Simulation summary

Crystal	Space group	Case	experimental value	Theory	Remark	Result
GeN	Pnnm	-	-	PBEsol	-	maximum zone-centre vibrational frequency of the computational cell 841.4 cm^-1
tetragonal tungstia	P4/nmm	-3.6% biaxial strain in the (100) plane	-	r2SCAN	doubtful: the cell's symmetry or starting geometry may have kept it from a lower structure	maximum zone-centre vibrational frequency of the computational cell 1083 cm^-1; energy difference ΔE with respect to the unstrained lattice 61.69 meV atom⁻¹; average of the two in-plane principal stresses (tension taken as positive) -3.795 GPa
Co-Ni-Cu compound CoNiCu4	P4/mmm	-	-	SevenNet-l3i5 (machine-learned potential)	-	maximum zone-centre vibrational frequency of the computational cell 328.9 cm^-1
MgBeZn4Se2Te4	Cm	-	-	r2SCAN	-	maximum zone-centre vibrational frequency of the computational cell 414.5 cm^-1; energy of mixing ΔE_mix (reference states: BeZn2SeTe2 and MgZn2SeTe2, both in space group Imm2) 3.547 meV atom⁻¹
Ba2ZrSnO6	Fm-3m	-	-	r2SCAN	-	maximum zone-centre vibrational frequency of the computational cell 776.1 cm^-1
barium nickel germanide (BaNi2Ge2)	Fmmm	-	-	PET-OMat-S (machine-learned potential)	-	maximum zone-centre vibrational frequency of the computational cell 249.6 cm^-1
rock-salt YS	Fm-3m	-	Poisson's ratio 0.284 (single crystal, isotropic average of ultrasonic single-crystal elastic constants), longitudinal speed of sound 5.79 km/s (from the elastic constants, on a single crystal), transverse speed of sound 3.181 km/s (single crystal, isotropic average of ultrasonic single-crystal elastic constants), Debye temperature 358 K (single crystal, calorimetric, low-temperature specific heat)	LDA	-	maximum zone-centre vibrational frequency of the computational cell 310.5 cm^-1; Hill-averaged Poisson ratio 0.306; polycrystalline P-wave velocity 5.923 km/s; transverse acoustic velocity vT in polycrystalline form 3.128 km/s; ΘD (elastic) 384.2 K
Be6S5O	P31m	-	-	HSE06	-	maximum zone-centre vibrational frequency of the computational cell 683.0 cm^-1; energy of mixing ΔE_mix (reference states: BeO and BeS, both in space group P63mc) 104.4 meV atom⁻¹
Fr2AsOClF4	I4mm	-	-	PET-MAD-S 1.6 (machine-learned potential)	-	maximum zone-centre vibrational frequency of the computational cell 881.8 cm^-1
L12 Pt3Sn	Pm-3m	-	-	PET-OMAD-S (machine-learned potential)	-	maximum zone-centre vibrational frequency of the computational cell 175.5 cm^-1
Hf3In	Fmmm	-	-	PET-OMAD-S (machine-learned potential)	-	maximum zone-centre vibrational frequency of the computational cell 160.2 cm^-1
RhAsSe	P2_13	-	-	r2SCAN	-	maximum zone-centre vibrational frequency of the computational cell 273.8 cm^-1
CsTlPdS2	Cm	-	-	HSE06	-	maximum zone-centre vibrational frequency of the computational cell 333.9 cm^-1
mercury strontium bismuth arsenide (Hg4SrBiAs)	R3m	1 + 1 superlattice	-	PET-OMAD-S (machine-learned potential)	-	maximum zone-centre vibrational frequency of the computational cell 119.8 cm^-1
CuCdGaSe3	Cm	-	-	r2SCAN	-	maximum zone-centre vibrational frequency of the computational cell 260.9 cm^-1
Li2InAlSe2S2	C2	-	-	PBEsol	-	maximum zone-centre vibrational frequency of the computational cell 440.4 cm^-1; energy of mixing ΔE_mix (reference states: Li2InAlSe4 and Li2InAlS4, both in space group I-42m) 1.546 meV atom⁻¹